First-principles data

antifluorite Mg2Sn in Fm-3m by PET-OMAD-S (machine-learned potential) → lowest q = 0 optical phonon frequency ν_opt (minus sign if imaginary) 185.9 cm^-1, directionally averaged linear coefficient of thermal expansion (CTE) at 300 K 17.29 10⁻⁶/K, Grüneisen constant γ at 300 K 1.449, Cp (300 K) 72.60 J/(mol K), absolute entropy at 298.15 K 107.34 J/(mol K); vs lab value: linear thermal expansion coefficient 15 10⁻⁶/K (293 K), Grüneisen parameter 1.27 (high-temperature value, thermal expansion), heat capacity 72.5 J/(mol K) (300 K), standard entropy 101.5 J/(mol K) (298 K)
full-Heusler LiIrGa2 by PBEsol with the coupling to phonons → Sommerfeld coefficient 6.46 mJ/(mol K²); vs lab value: Sommerfeld coefficient 5.52 mJ/(mol K²) (by heat capacity, on a polycrystal)
Ag3Sn in Pm-3m by PET-OMAD-S (machine-learned potential) → lowest q = 0 optical phonon frequency ν_opt (minus sign if imaginary) 92.49 cm^-1, directionally averaged linear coefficient of thermal expansion (CTE) at 300 K 17.82 10⁻⁶/K, Grüneisen constant γ at 300 K 2.611, Cp (300 K) 101.92 J/(mol K), absolute entropy at 298.15 K 186.96 J/(mol K); vs lab value: Ag3Sn (Pmmn): linear thermal expansion coefficient 21 10⁻⁶/K (298 to 333 K), standard entropy 187.5 J/(mol K) (298.15 K, solid-state EMF at 327-427 K)
CaPtH6 in F-43m, element: H by PBEsol, harmonic → upper bound over lower bound of the lowest phononic bandgap from DFT-PBEsol (taken as 1 without a gap) 1.7, PBEsol zero-point energy 163.8 meV/atom, phonon entropy at 298 K calculated with the PBEsol functional 109.6 J/(mol K), harmonic lattice specific heat at 298 K computed with the PBEsol functional 90.4 J/(mol K), average H vibrational frequency (PBEsol) 1128 cm^-1, H RMS thermal displacement per Cartesian direction at 298 K from PBEsol 0.203 Å
MgRhB4 in Cmmm by PBEsol, quasi-harmonic to first order, at constant pressure, with the electrons' part, if any → PBEsol specific heat at constant pressure at 300 K 102.0 J/(mol K)
α-ZrSi by DFT (PBEsol) → lowest q = 0 optical phonon frequency ν_opt (minus sign if imaginary) 150.4 cm^-1, directionally averaged linear coefficient of thermal expansion (CTE) at 300 K 7.077 10⁻⁶/K, Grüneisen constant γ at 300 K 1.527, Cp (300 K) 44.42 J/(mol K), absolute entropy at 298.15 K 47.08 J/(mol K); vs lab value: ZrSi (phase not stated): linear thermal expansion coefficient 8.3 10⁻⁶/K
bcc Ta, at 16 GPa by PET-OMAD-S (machine-learned potential) → directionally averaged linear coefficient of thermal expansion (CTE) at 300 K 6.926 10⁻⁶/K, Grüneisen constant γ at 300 K 1.990, Cp (300 K) 24.42 J/(mol K), absolute entropy at 298.15 K 39.54 J/(mol K); vs lab value: Ta (Im-3m) at ambient pressure: linear thermal expansion coefficient 6.5 10⁻⁶/K (300 K, experiment column), Grüneisen parameter 1.75 (from cV/beta extrapolated to 0 K), standard entropy 41.55 J/(mol K) (298 K); Ta (bcc, Im-3m) at ambient pressure: heat capacity 25 J/(mol K) (293 K)
rock-salt ScS by PBEsol with the coupling to phonons → Sommerfeld coefficient 4.09 mJ/(mol K²); vs lab value: Sommerfeld coefficient 5.16 mJ/(mol K²) (below 9 K, from the specific heat, on a polycrystal)
LuAgSe2 in P-3m1 by r2SCAN+rVV10, harmonic, at constant volume → harmonic heat capacity at 298 K by r2SCAN 96.8 J/(mol K)
Li2NiMnO4 in I-4m2 by r2SCAN+U, harmonic → high-to-low edge ratio of the lowest vibrational band gap in r2SCAN with a Hubbard U correction (1 if no gap exists) 1, r2SCAN+U ZPE 67.9 meV/atom, phonon entropy at 298 K calculated with r²SCAN+U 129.6 J/(mol K)
CaZn2As2 in P-3m1, temperature: 300 by self-consistent phonons (a learned potential corrected by r2SCAN, on DFT's structure as the potential relaxed it when warm) → vibrational entropy at 300 K from SCPH with an r2SCAN-corrected machine-learning potential 178.0 J/(mol K), SCPH stabilisation temperature with a machine-learned force field corrected to the r2SCAN level 0.0 K
Co2VO4 in Fd-3m by PBEsol, harmonic → upper bound over lower bound of the lowest phononic bandgap from DFT-PBEsol (taken as 1 without a gap) 1.51, PBEsol zero-point energy 59.6 meV/atom, phonon entropy at 298 K calculated with the PBEsol functional 151.9 J/(mol K), harmonic lattice specific heat at 298 K computed with the PBEsol functional 140.0 J/(mol K)